Calculations on CdMg3SeTe3 [Amm2] with PBEsol+D3(BJ) yield a B_0 of 43 GPa.
With r2SCAN+U, we obtain for Ca2ScMoO6 [P21/c] a conduction-band effective mass of 1.10 m0.
With r²SCAN, we obtain for the MnFe4Ga(100) surface [P-1] an E_surf of 2.00 J/m².
Calculations on C8H9BCuF6N4 [P4/nbm] with HSE yield a max. abs. magnetic moment per Cu atom (within atomic spheres) of 0.73 μ_B.
Calculations on NaLuSe2 [R-3m] with HSE yield a calculated band gap of 2.71 eV.
With r²SCAN, we obtain for the Ti2GeO6(010) surface [Pbcn] an E_surf of 1.15 J/m².
With r²SCAN, we obtain for La2Rh3CuSn4 [P-4m2] an ε_2^inter(0.5 eV) of 71, an ε_2^inter(0.75 eV) of 41, an ε_2^inter(1 eV) of 28, an ε_2^inter(1.25 eV) of 18, an ε_2^inter(1.5 eV) of 14 and an ε_2^inter(2 eV) of 12.
With r²SCAN, we obtain for Ga2AlO4 [Imma] a difference in reflectivity between polarization directions at a wavelength of 633 nm of 15 points, an average interband ε_2 from 800 to 2500 nm of 1.2, a volume-normalized absorption cross-section of a small spherical particle in water, averaged over λ = 700–1350 nm of 14.9 μm² per μm³ and a volume-normalized absorption cross-section of a small spherical particle in water, averaged over λ = 400–700 nm of 6.6 μm² per μm³.
With r²SCAN, we obtain for Nb3VC2As2 [P3m1] a DOS(E_F) of 0.40 per eV per atom.
In experiments on ZnSnP2 (I-42d), the thermal conductivity is 4.2 W/(m K) (polycrystal, 300 K, flash thermal diffusivity). Calculations on chalcopyrite zinc tin diphosphide [I-42d] with Boltzmann equation in r2SCAN yield a Wigner coherence term as a fraction of the total lattice thermal conductivity at room temperature (r2SCAN, Boltzmann transport) of 0.45 %, a max-to-min anisotropy ratio of the phonon thermal conductivity at room temperature from r²SCAN BTE calculations of 1.02, a minimum over directions of the lattice thermal conductivity κ_l at room temperature from r2SCAN Boltzmann transport of 37.85 W m⁻¹ K⁻¹, a mean relative spectral width of the phonon modes at room temperature from Boltzmann transport theory at the r²SCAN level of 0.36 % and a Tr(κ_L)/3 at room temperature from DFT (r2SCAN) and the Boltzmann transport equation of 38.13 W m⁻¹ K⁻¹.
With r²SCAN, we obtain for dinickel germanide [Pmmn] an avg. Bader charge (Ni) of -0.04 e and an avg. Bader charge (Ge) of 0.08 e.
With MACE-MPA-0 (machine-learned potential), we obtain for Zr2MoCoIr2Si3 [Amm2] a B_0 of 212 GPa.
Calculations on La4AlSn3 [Pmm2] with r²SCAN yield a B_0 of 57 GPa.
Calculations on RaMn2Sb2 [I4/mmm] with r2SCAN+rVV10 yield an in-plane (ab) electron effective mass of 0.40 m0 and an effective mass of electrons along the crystallographic c axis of 0.58 m0.
Experiment gives FeTe (P4/nmm) a = 3.821, c = 6.269 Å (tetragonal). With rVV10, we obtain for tetragonal ferrous telluride [P4/nmm] a cell parameter a of 3.775 angstrom and a length of lattice vector c of 6.534 angstrom.
With r²SCAN, we obtain for Cu8AuSe6 [R-3] a resistivity–mean free path product along the worst axis of 56.3 ×10⁻¹⁶ Ω m².
Calculations on Ge6H14O5 [C2] (under 3 GPa) with CHGNet 0.3.0+D3(BJ) (machine-learned potential) yield an atomic volume of 10.0 Å^3/atom.
With r²SCAN, we obtain for Yb2IrGe2 [C2/m] a B_0 of 86 GPa.
Calculations on La6Ag2Zn [P-3m1] with r²SCAN yield an ε_2^inter(3 eV) of 8.3 and an ε_2^inter(5 eV) of 4.7.
Calculations on HoAgSe2 [P212121] with r²SCAN yield an electron DOS effective mass of 1.6 m0, an effective conduction band density of states (300 K) of 4.9e+19 per cm³, an energy separation between the two lowest conduction bands of 0.00 eV, an effective mass of holes of 0.60 m0, a density-of-states mass m_d* for holes of 0.60 m0 and a valence band effective density of states N_v at room temperature of 1.2e+19 per cm³.
With r²SCAN, we obtain for PtSi on Si(111), with segregated Mo an interfacial energy γ of 0.73 J/m².
Calculations on SrAuTeO6 [C2] with r²SCAN yield an E above hull of 78 meV/atom, an E_coh per atom of 4.00 eV per atom, a crystal density of 6.38 g/cc and a formation enthalpy with spin-orbit coupling of -1.281 eV per atom.
With r²SCAN, we obtain for La2MgHfO6 [R-3] an absolute value of eQV_zz/h at the magnesium nucleus of 1.98 MHz, a highest pure quadrupole resonance frequency of magnesium of 0.594 MHz, a V_zz at the Hf nucleus of 9.33 ×10²¹ V/m², an EFG asymmetry (Hf) of 0.00, an absolute value of eQV_zz/h at the hafnium nucleus of 761 MHz and a highest pure quadrupole resonance frequency of hafnium of 163 MHz.
Calculations on amorphous In-Mg-O (cation ratio In:Mg = 88:12) with r²SCAN (remark: a learned potential made the glass) yield a dielectric constant κ (static) of 15.660.